Curie-Weiss temperature: calculated and measured

### tetragonal KCrF3
| source | value | notes |
|---|---|---|
| r²SCAN+U | 125 K | calculated |
| r²SCAN+U fit to orders | 133 K | calculated |
| expt. | 0 K | fitted 85-350 K |
| expt. | 5 K | tetragonally distorted perovskite |

### kagome-staircase Ni3V2O8
| source | value | notes |
|---|---|---|
| r²SCAN+U | 2.7 K | calculated |
| expt. | -30 K | kagomé staircase |

### honeycomb layered Na3Co2SbO6
| source | value | notes |
|---|---|---|
| r²SCAN+U | 26 K | calculated |
| expt. | -10 K | approximate, high-temperature Curie-Weiss fit, magnetic susceptibility |

### LiLa2RuO6 (P21/c)
| source | value | notes |
|---|---|---|
| r2SCAN | -102 K | calculated |
| expt. | -170 K | double perovskite |
| expt. | -184 K | - |

### EuPb3 (Pm-3m)
| source | value | notes |
|---|---|---|
| r²SCAN+U | -97 K | calculated |
| expt. | -47 K | AuCu3 type |

### LiCrS2 (P-3m1)
| source | value | notes |
|---|---|---|
| r2SCAN | -42 K | calculated |
| expt. | -276 K | - |

### Gd2Zr2O7 (Fd-3m)
| source | value | notes |
|---|---|---|
| r2SCAN | -13 K | calculated |
| expt. | -7.7 K | - |